DFT results

At the r²SCAN level, ZrIr2SiGe [I4mm] shows a lattice parameter a of 4.004 angstrom, a unit cell dimension c of 30.08 angstrom, a ρ of 11.91 g/cm³, an average nearest-neighbour interatomic distance of 2.497 angstrom, a shortest Ir–X distance (X in the first shell) of 2.365 angstrom and a d_max from Ir to its first coordination shell of 2.455 angstrom.
At the HSE level, As substituting for S in Li2PbSnS2Se2 [C2] (1 in 8) shows a lattice parameter a of 10.83 angstrom, a unit-cell edge length b of 6.862 angstrom, a unit cell dimension c of 6.758 angstrom, an average nearest-neighbor distance at the 3-coordinate dopant site of 2.661 angstrom and a lattice volume change on a per-atom basis of 1.543 %.
At the GGA-PBEsol level, trigonal RhLiCs₂F₆ [P-3m1] shows a lattice parameter a of 6.162 angstrom, a unit cell dimension c of 5.137 angstrom, a ρ of 4.814 g/cm³ and an average nearest-neighbour interatomic distance of 2.210 angstrom.
At the r²SCAN level, orthorhombic CoNb₁₅ [Cmmm] (uniaxial strain ε = -1.6% along [010]) shows a lattice parameter a of 6.532 angstrom, a unit-cell edge length b of 9.217 angstrom, a unit cell dimension c of 9.270 angstrom, a ρ of 8.643 g/cm³, an average nearest-neighbour interatomic distance of 2.794 angstrom and a shortest Nb–X distance (X in the first shell) of 2.754 angstrom.
According to RPBE, hexagonal RbScSe₂O₆ [P6₃mc] has a lattice parameter a of 5.728 angstrom and a unit cell dimension c of 13.653 angstrom. Measurements on it find a = 5.593, c = 12.233 Å (298 K, diffraction).
At the GGA-PBEsol level, the point defect W_Nb (7-fold site) in tetragonal Nb₅Te₄ [I4/m] (substitution level 1/15) shows a lattice parameter a of 10.26 angstrom, a unit cell dimension c of 3.628 angstrom, an average nearest-neighbor distance at the 7-coordinate dopant site of 2.802 angstrom and a lattice volume change on a per-atom basis of -0.300 %.
At the GGA-PBEsol level, tetragonal Sc₄Y [I4/mmm] shows a lattice parameter a of 3.296 angstrom, a unit cell dimension c of 22.98 angstrom, a ρ of 3.573 g/cm³ and an average nearest-neighbour interatomic distance of 3.226 angstrom.
At the r²SCAN level, Pb7Se5Te2 [R-3m] shows a lattice parameter a of 4.441 angstrom, a unit cell dimension c of 76.09 angstrom, a ρ of 8.053 g/cm³ and an average nearest-neighbour interatomic distance of 3.128 angstrom.
According to r²SCAN, the point defect Pb_In in monoclinic barium indium oxide (Ba₂In₂O₅) [C2/c] (substitution level 1/8) has a lattice parameter a of 10.46 angstrom, a unit-cell edge length b of 6.004 angstrom, a unit cell dimension c of 10.46 angstrom, an average nearest-neighbor distance at the 5-coordinate dopant site of 2.232 angstrom and a lattice volume change on a per-atom basis of 1.313 %.
According to GGA-PBEsol, Co2PtPd [P4/nmm] has a lattice parameter a of 2.654 angstrom, a unit cell dimension c of 14.48 angstrom, a ρ of 13.65 g/cm³ and an average nearest-neighbour interatomic distance of 2.547 angstrom.
At the r²SCAN level, the point defect O_Br in rock-salt rubidium bromide [Fm-3m] (substitution level 1/16) shows a lattice parameter a of 6.874 angstrom, an average nearest-neighbor distance at the 6-coordinate dopant site of 3.203 angstrom and a lattice volume change on a per-atom basis of -2.311 %.
At the r²SCAN level, Cd3MgS2Te2 [Pmm2] (-0.8% biaxial strain in the (100) plane) shows a lattice parameter a of 4.366 angstrom, a unit-cell edge length b of 4.451 angstrom, a unit cell dimension c of 12.00 angstrom, a ρ of 4.849 g/cm³, an average nearest-neighbour interatomic distance of 2.629 angstrom and a shortest Mg–X distance (X in the first shell) of 2.484 angstrom.
According to r²SCAN, Ni3Sb [P63/mmc] (at 20 GPa) has a lattice parameter a of 5.082 angstrom, a unit cell dimension c of 4.120 angstrom, a ρ of 10.74 g/cm³, an average nearest-neighbour interatomic distance of 2.493 angstrom, a shortest Sb–X distance (X in the first shell) of 2.541 angstrom and a d_max from Sb to its first coordination shell of 2.550 angstrom.
At the r²SCAN level, the point defect Sb_Sn (next to 12 Nb) in orthorhombic Sn₃Nb₁₀Ta₂As [Pmmm] (substitution level 1/6) shows a lattice parameter a of 5.243 angstrom, a unit-cell edge length b of 5.281 angstrom, a unit cell dimension c of 10.50 angstrom, an average nearest-neighbor distance at the 12-coordinate dopant site of 2.957 angstrom and a lattice volume change on a per-atom basis of -0.168 %.
At the r²SCAN level, Sn2GeSi5 [P-42m] shows a lattice parameter a of 5.738 angstrom, a unit cell dimension c of 5.784 angstrom, a ρ of 3.928 g/cm³ and an average nearest-neighbour interatomic distance of 2.447 angstrom.
According to r²SCAN, the point defect Pd_Mn in Cu2Sb-type manganese aluminum germanide [P4/nmm] (substitution level 1/8) has a lattice parameter a of 3.920 angstrom, a unit cell dimension c of 5.955 angstrom, an average nearest-neighbor distance at the 12-coordinate dopant site of 2.700 angstrom and a lattice volume change on a per-atom basis of 2.704 %.
According to r²SCAN+D3(BJ), the point defect As_O in hexagonal mercury monoxide (substitution level 1/12) has a lattice parameter a of 3.628 angstrom, a unit cell dimension c of 8.836 angstrom, an average nearest-neighbor distance at the 2-coordinate dopant site of 2.429 angstrom and a lattice volume change on a per-atom basis of 5.719 %.
According to r²SCAN+D3(BJ), monoclinic Zn₆Te₅S [Cm] has a lattice parameter a of 7.285 angstrom, a unit-cell edge length b of 12.62 angstrom, a unit cell dimension c of 7.407 angstrom, a ρ of 5.488 g/cm³, an average nearest-neighbour interatomic distance of 2.521 angstrom and an angle between the a and c axes of the conventional cell of 109.2 degrees.
At the r²SCAN level, SrCaAuZn [Amm2] shows a lattice parameter a of 4.453 angstrom, a unit-cell edge length b of 4.390 angstrom, a unit cell dimension c of 11.47 angstrom, a ρ of 5.778 g/cm³ and an average nearest-neighbour interatomic distance of 2.944 angstrom.
At the r²SCAN+D3(BJ) level, CS2 [Cmce] (at 0.5 GPa) shows a lattice parameter a of 6.034 angstrom, a unit-cell edge length b of 5.283 angstrom, a ρ of 1.740 g/cm³, an average nearest-neighbour interatomic distance of 1.552 angstrom and an average first-shell bond length around the S site of 1.552 angstrom. When CS2 (Cmce) is measured, a = 6.344, b = 5.524, c = 8.997 Å (single crystal, 143 K, single-crystal X-ray diffraction, on the paper's own axes). When CS2 (Cmce) at ambient pressure is measured, the density is 1.554 g/cm³.
At the r²SCAN level, hexagonal potassium tetrasilicate (K₂Si₄O₉) [P6₃/m] shows a lattice parameter a of 6.611 angstrom and a unit cell dimension c of 9.513 angstrom. When K2Si4O9 (P63/m) is measured, a = 6.612, c = 9.51 Å (high-pressure phase K2SiSi3O9).
At the B3LYP level, L12 YPt3 [Pm-3m] shows a lattice parameter a of 4.163 angstrom. In the lab, YPt3 (Pm-3m) shows a = 4.075 Å (ordered Cu3Au type).
At the HSE level, the point defect Se_Br (next to 5 Cs and 1 Rb) in orthorhombic RbCs₃Br₄ [Cmmm] (substitution level 1/16) shows a lattice parameter a of 10.35 angstrom, a unit-cell edge length b of 14.54 angstrom, a unit cell dimension c of 5.106 angstrom, an average nearest-neighbor distance at the 6-coordinate dopant site of 3.664 angstrom and a lattice volume change on a per-atom basis of 0.319 %.
At the BLYP level, full-Heusler SnHfNi₂ shows a lattice parameter a of 6.382 angstrom. When SnHfNi2 (Fm-3m) is measured, a = 6.24 Å (diffraction).